Simulation summary

- beta-Ge3N4 (P63/m, No. 176): DFT (PBEsol) theoretical density 5.25 g/cm3 [measured: Ge3N4 (hexagonal): density 5.25 g/cm³ (powder, 298 K)]
- AuCsHg (Cmcm, No. 63): DFT (PBE) theoretical density 7.25 g/cm3, cohesive energy 1.55 eV/atom
- BaNNa3Sr (P3m1, No. 156): DFT (PBEsol) square-wire resistivity ρ (w = 8 nm, T = 300 K) 23.3 micro-ohm cm
- La3PbN (Pm-3m): DFT (PBEsol) net spin moment 0.00 Bohr magnetons per atom
- O3PbSn (P-31m, No. 162): hybrid DFT (HSE06) calculated electronic band gap 3.90 eV [measured: O3PbSn (Fd-3m): band gap 2.8 eV (powder, UV-vis diffuse reflectance)]
- CuMn2O4 (Imma, No. 74): r²SCAN+U theoretical density 5.37 g/cm3, electronic density of states at the Fermi level N(EF) 0.09 per eV per atom [measured: CuMn2O4 (Fd-3m): density 5.01 g/cm³]
- AgCrF5 (C2/c, No. 15): DFT (r2SCAN) average volume per atom 14.1 Å³/atom
- CsO8W2Y (P4/nnc, No. 126): hybrid DFT (HSE06) average volume per atom 16.2 Å³/atom
- Ge3Nb4Zn (I4/mcm, No. 140): DFT (r2SCAN) calculated electronic band gap 0.00 eV
- CoIMgO6 (P312, No. 149): hybrid DFT (HSE06) calculated electronic band gap 3.87 eV
- Ba2HoTaO6 (I4/m): DFT (r2SCAN) enthalpy of formation -3.50 eV/atom
- AsGaNa2Rh2 (P4mm, No. 99): DFT (r2SCAN) theoretical density 5.63 g/cm3, cohesive energy 3.70 eV/atom, electronic density of states at the Fermi level N(EF) 0.183 per eV per atom
- w-BN(10-10), 11.1-Å-thick slab: DFT (PBE) surface EA 2.59 eV [measured: BN (cubic, F-43m): surface electron affinity -0.3 eV]
- Al2Ni (P-3m1, No. 164): RPBE average volume per atom 14.2 Å³/atom
- fluorite CdF2 (Fm-3m, No. 225), under an applied pressure of 5 GPa: DFT (PBEsol) bulk modulus K 134 GPa [measured: CdF2 (fluorite, Fm-3m) at ambient pressure: bulk modulus 100.56 GPa (295 K, isothermal, ultrasonic pulse)]
- As3Ba2FMn3 (R-3m, No. 166): r²SCAN+rVV10 average volume per atom 23.9 Å³/atom
- WC-type NNb, under an applied pressure of 4.5 GPa: DFT (PBEsol) (remark: doubtful) intrinsic resistivity at 300 K 28.8 micro-ohm cm [measured: NNb (cubic, Fm-3m) at ambient pressure: resistivity 58 μΩ cm]
- Mg6NaZn6 (P6/mmm, No. 191): DFT (r2SCAN) theoretical density 3.88 g/cm3, E_compound − E_competing phases 45 meV/atom, cohesive energy 1.62 eV/atom, electronic density of states at the Fermi level N(EF) 0.33 per eV per atom
- ordered In0.5Al0.5Sb (P-4m2, No. 115): DFT (PBEsol) lowest zone-center optical phonon frequency (negative if imaginary) 47.75 cm⁻¹, mean phonon thermal conductivity κph at a temperature of 300 K 13.29 W/mK, lattice contribution to the thermal conductivity normal to the c axis at 300 K 14.35 W/mK, phonon thermal conductivity along the c-axis at 300 K 11.15 W/mK, mean κ_lat of the monoisotopic crystal at T = 300 K 13.37 W/mK
- Ba3ThB24 (Im-3m): DFT (r2SCAN) theoretical density 5.01 g/cm3, E_compound − E_competing phases 2 meV/atom, cohesive energy 6.25 eV/atom, electronic density of states at the Fermi level N(EF) 0.08 per eV per atom
- defect chalcopyrite In2Se4Zn: HSE06@PBE calculated electronic band gap 1.78 eV [measured: band gap 1.82 eV]
- Cu6FeGeS8 (F-43m, No. 216), (001)-plane biaxial strain: -2.4%, cell clamped out of plane: DFT (PBEsol) net spin moment 0.15 Bohr magnetons per atom
- ZrVSi (I4/mmm): DFT (r2SCAN) net spin moment 0.00 Bohr magnetons per atom
- PrCrO4 (I41/amd): r²SCAN+U enthalpy of formation -2.73 eV/atom